Simulation summary

Formula & Space group & System & lab value & Functional & Remark & Result \\
\hline
Ba$_2$AuGe (barium gold germanide) & P2$_1$/m, monoclinic & - & - & r2SCAN & - & unscreened Drude plasma energy 2.24 eV; minimum Drude plasma frequency over polarization directions 1.50 eV; lowest bulk plasmon energy 9.47 eV; absorptance averaged over the solar spectrum in the opaque limit 56 %; luminous transmittance of a 10 nm thick film 39 %; spectral width of the hyperbolic regime 0.04 eV \\
Pnma MoO3(100) on Pm-3m ScF3(110) & - & - & - & r2SCAN+rVV10 with HSE06 band edges & - & hole barrier from MoO$_3$ into ScF$_3$ 1.78 eV; electron barrier from ScF$_3$ into MoO$_3$ -3.80 eV \\
B2 NiSi & Pm-3m & - & NiSi (Pnma): plasma energy 3.8 eV (Drude fit to optical constants) & r2SCAN & - & plasma frequency 5.91 eV; rms electron group velocity at E$_F$ 8.29 ×10⁵ m/s; ρλ 12.4 ×10⁻¹⁶ Ω m² \\
Ba$_2$BO$_3$Br & P$\bar{3}$m1, trigonal & O$_{Br}$ & - & r2SCAN with HSE06 band edges & - & 0–0 transition energy for electron capture starting from charge state 0 3.50 eV; d$_{FC}$ (electron capture, initial charge state 0) 1.27 eV; average vibrational quantum for electron capture by a centre of charge 0 27 meV; lower-bound estimate of the Huang–Rhys parameter S for electron trapping in charge state 0 46.5; classical barrier height E$_b$ for radiationless electron capture at defect charge 0 0.99 eV; peak photon energy emitted if electron capture by the 0 charge state is radiative 2.24 eV \\
ZrOS & P2$_1$3, cubic & H$_{i}$, in the growth that favours it most & - & r2SCAN with HSE06 band edges & - & ΔH$_f$ (E$_F$ = E$_{VBM}$ + E$_g$/2) 1.40 eV \\
HfTi$_4$NbN$_6$ (hafnium titanium niobium nitride) & Pm, monoclinic & V$_{N}^{0}$ (next to 1 Hf and 5 Ti), 24-atom cell, from the pure elements & - & r2SCAN+SOC & doubtful: it includes the strain energy of another functional's geometry & defect formation energy 3.0 eV \\
Sr-Pt-Ag-Sn compound Sr$_2$Pt$_4$AgSn$_3$ & P$\bar{4}$m2, tetragonal & - & - & r2SCAN & - & unscreened Drude plasma energy 4.68 eV; minimum Drude plasma frequency over polarization directions 3.75 eV; lowest bulk plasmon energy 11.87 eV; −ε′/ε″ (633 nm) 0.53; absorptance averaged over the solar spectrum in the opaque limit 37 %; luminous transmittance of a 10 nm thick film 39 % \\
WC (10$\bar{1}$0)/cubic GaN (100) & - & - & - & r2SCAN+rVV10 & - & shortest film–substrate distance 1.39 Å; interfacial dipole -1.55 eV \\
Ga$_2$Al$_3$N$_5$ (gallium aluminum nitride) & R3m, rhombohedral & at 6 GPa & - & r2SCAN & - & softest optical mode frequency at q = 0 (negative if unstable) 99.15 cm⁻¹; average κ$_L$ at room temperature 152.7 W/m-K; basal-plane (⊥ c) lattice thermal conductivity at room temperature 185.7 W/m-K; isotropic average of the lattice thermal conductivity tensor at room temperature in the absence of isotopic disorder 165.2 W/m-K \\
Fe$_2$ZrYGe$_2$C & Cm, monoclinic & - & - & r2SCAN & - & occupied Ge 4s band center relative to the Fermi level -9.46 eV; electron occupation of the 4p subshell per germanium atom 3.1; occupied Ge 4p band center relative to the Fermi level -3.48 eV; electron occupation of the 2p subshell per carbon atom 3.4; occupied C 2p band center relative to the Fermi level -3.83 eV \\
Na$_3$AlS$_3$ (sodium aluminum sulfide) & P2$_1$/c, monoclinic & (10$\bar{2}$) surface, top layer Na, then Na and 2 S, from the bulk band edges & - & r2SCAN & - & VBM depth below vacuum 4.6 eV \\
Bi$_2$RhS$_4$ (bismuth rhodium sulfide) & C2/m, monoclinic & - & - & r2SCAN & - & ρ 6.82 g/cm³ \\
(010) Bi2AlSe2BrCl4 surface & No. 2 & Cl termination above half a plane of Br and Bi & - & r2SCAN+rVV10 & - & average surface stress (f$_{xx}$ + f$_{yy}$)/2 (positive in tension) 0.1 N/m \\
Au$_3$InTiTe$_4$ (gold indium titanium telluride) & P$\bar{4}$3m, cubic & - & - & r2SCAN and r2SCAN+rVV10 & signs depend on the cell's orientation & bare electronic contribution to r$_{41}$ 3.56 pm/V \\
Li2Pt(IO3)6 & P3 & interstitial Pt & - & HSE06 & further charges may be stable & E(4+/3+) - E$_{VBM}$ 0.72 eV; E$_{CBM}$ - E(4+/3+) 2.81 eV; E(3+/2+) - E$_{VBM}$ 0.93 eV; E$_{CBM}$ - E(3+/2+) 2.61 eV; E(2+/1+) - E$_{VBM}$ 2.07 eV; E$_{CBM}$ - E(2+/1+) 1.47 eV \\
Sr$_2$V$_2$O$_7$ (strontium vanadium oxide) & C2/m, monoclinic & La$_{Sr}$ & - & r2SCAN with HSE06 band edges & - & number of unpaired electrons in the +1 charge state 0.00; number of unpaired electrons in the 0 charge state 1 \\